First-principles data

1. K2NiF4-type Ca2SiO4 (I4/mmm): r²SCAN modulus of rigidity 112 GPa, Young modulus 276 GPa, Poisson's ratio σ 0.23, mass density 3.86 g cm⁻³, K 172 GPa, universal anisotropy index (5G_V/GR + KV/KR − 6) 0.16; vs experiment: Ca2SiO4 (P21/c): bulk modulus 103 GPa (powder); Ca2SiO4 (form I, monoclinic, P21/c): density 3.27 g/cm³; Ca2SiO4 (phase not stated): Young's modulus 140 GPa
2. Zr2InC MAX phase (P63/mmc): r²SCAN second-order elastic constant C11 265 GPa, second-order elastic constant C12 66.1 GPa, second-order elastic constant C13 62.3 GPa, second-order elastic constant C33 232 GPa, second-order elastic constant C44 78.7 GPa
3. RbV3O6(SeO3)2 (P63): r²SCAN electron band mass 10.00 m_0
4. C13H20Cl2N2Ru (Cc): r2SCAN+rVV10 electron band mass 5.70 m_0
5. Ag9 Pd4 Sc11 (Cmmm): r²SCAN mean Bader charge on scandium atoms 1.56 e, mean Bader charge on palladium atoms -1.48 e, mean Bader charge on silver atoms -1.24 e
6. Ga7 In1 Sr2 (P-4m2): r²SCAN Vzz(Sr) 1.86 ×10²¹ V/m², quadrupole asymmetry parameter for strontium 0.09, Sr quadrupolar coupling constant CQ (absolute value) 13.7 MHz, Sr NQR frequency ν_NQR (highest line) 2.28 MHz, Vzz(In) -9.79 ×10²¹ V/m², quadrupole asymmetry parameter for indium 0.00
7. Li2 Na3 O6 Re1 (C2/m): r2SCAN with spin–orbit coupling r2SCAN Eg w/ SOC 2.61 eV
8. cubic NaBr(100) grown on trigonal CaMg2N2(0001): r2SCAN+rVV10 interfacial work of separation 0.285 J m-2, shortest nearest-neighbour distance across the interface 2.90 Å, interface dipole -0.180 eV
9. monazite-type NdAsO4: r²SCAN (remark: 4f levels left out) calculated Eg 5.04 eV
10. Si3 Sr2 Zn6 (P-62m): r²SCAN (remark: metallic, and in good metals electrons carry most of the heat) Pugh's ratio B/G 1.38, longitudinal speed of sound 5.10 km s⁻¹, vt 3.10 km s⁻¹, Debye sound velocity vD 3.43 km s⁻¹, θ_Debye 381 K, minimum phonon thermal conductivity 0.88 W/mK
11. Ag3 Rh1 Sr4 (R-3m): mBEEF heat of formation -0.26 eV per atom
12. Ba2Zn2Sb2O (P63/mmc): HSE06 with spin–orbit coupling undoped a-axis Seebeck coefficient at 900 K -93 μV K⁻¹
13. K2 O12 P4 Sr1 (I-4): r²SCAN per-axis rms displacement of K atoms from equilibrium at 0 K 0.067 Å, per-axis rms displacement of Sr atoms from equilibrium at 0 K 0.041 Å, per-axis rms displacement of P atoms from equilibrium at 0 K 0.044 Å, per-axis rms displacement of O atoms from equilibrium at 0 K 0.062 Å
14. PbBi4Ta2O11Te (Ima2), (100) surface: r²SCAN specific surface energy 0.41 J m-2
15. Co4 Fe4 Ni1 Pt1 (Amm2): PBEsol+DMFT largest screened d-shell local moment in the paramagnetic phase 2.078 Bohr magnetons, maximum equal-time d-shell moment 2.511 Bohr magnetons
16. cubic BN(110) grown on hexagonal Ti(0001): r2SCAN+rVV10 (remark: an idealized interface; this method failed its lab check) inverse interface capacitance (electronic and ionic response) -1.8 m²/F, ΔEOT in the static (relaxed-ion) limit -0.6 Å
17. cubic TiN(100) grown on monoclinic Ba2TiO4(001): r2SCAN+rVV10 shortest nearest-neighbour distance across the interface 2.10 Å, interface dipole 1.50 eV
18. Cu3 Ga1 O3 (Amm2), NM calculation: r2SCAN+U heat of formation -0.96 eV per atom
19. Cu1 N2 P1 (I-42d), -0.8% (110) biaxial strain: r2SCAN+D3(BJ) lowest Γ-point phonon frequency excluding acoustic modes (imaginary reported as negative) 118.5 cm-1, average electronic part of the relative permittivity 6.060, direction-averaged n(0) 2.462
20. Cu1 Mg4 Rh1 (P4/mcc): r²SCAN bulk modulus K 60 GPa
21. FrMgFeF6 (Imma): r2SCAN+U average volume per atom 15.6 A^3/atom
22. Ga5As3Se3 (Pmm2), Se on As's site, site 2g at 0 0.17 0.76: r2SCAN+rVV10 with HSE06 band edges (0/+1) donor level above the valence band 1.46 eV, (0/+1) donor level below the conduction band 0.01 eV
23. Cu1 Ni6 Zn1 (P-6m2): r²SCAN (remark: metallic, and in good metals electrons carry most of the heat) Pugh's ratio B/G 2.57, longitudinal speed of sound 5.71 km s⁻¹, vt 2.89 km s⁻¹, Debye sound velocity vD 3.24 km s⁻¹, θ_Debye 435 K, minimum phonon thermal conductivity 1.3 W/mK
24. cubic NbC(100) grown on rhombohedral MgCN2(01-12): r2SCAN+rVV10 shortest nearest-neighbour distance across the interface 2.41 Å, interface dipole 0.59 eV
25. Hf4Zr4Mo3WIr4 (P-43m), +1.5% biaxial strain in the (001) plane: r2SCAN-L DOS near EF (about ±0.4 eV) 0.834 states/eV per atom
26. Ge2 O6 Zr1 (C2/c), antisite germanium on the zirconium sublattice, at the defect's most favorable μ limit: r2SCAN with HSE06 band edges formation energy at the VBM for charge state +2 -0.11 eV, formation energy at the VBM for charge state +1 -0.26 eV, formation energy at the VBM for charge state 0 0.86 eV, formation energy at the VBM for charge state -1 5.93 eV, formation energy at the VBM for charge state -2 10.68 eV
27. MgSiO3 post-perovskite (Cmcm), at 300 K: r²SCAN κ-weighted median phonon group velocity for transport along the least conductive direction 4.9 km s⁻¹, τ_median of heat carriers along the axis of smallest κ 8.6 ps
28. C24H20Br2N2O4 (P-1): r2SCAN+rVV10 dE_g/dP -114 meV/GPa, calculated V(dE_g/dV) 1.27 eV, calculated direct-gap volume deformation potential aV 1.16 eV, K 11.2 GPa
29. Nb1 Si1 Ti2 (Cmcm), (041) face: r²SCAN specific surface energy 2.41 J m-2
30. Ge1 O4 S1 (Pnma): r2SCAN+rVV10 calculated Eg 5.14 eV
31. L12 NaPb3: r²SCAN average Bader volume of Na 10.1 Å3, average Bader volume of Pb 35.7 Å3
32. hexagonal Y2O3 (P-3m1): r²SCAN (remark: without LO-TO splitting) ω_max(Γ) 503 cm-1; vs experiment: Y2O3 (Ia-3): highest zone-centre phonon 592 cm⁻¹ (powder, Raman)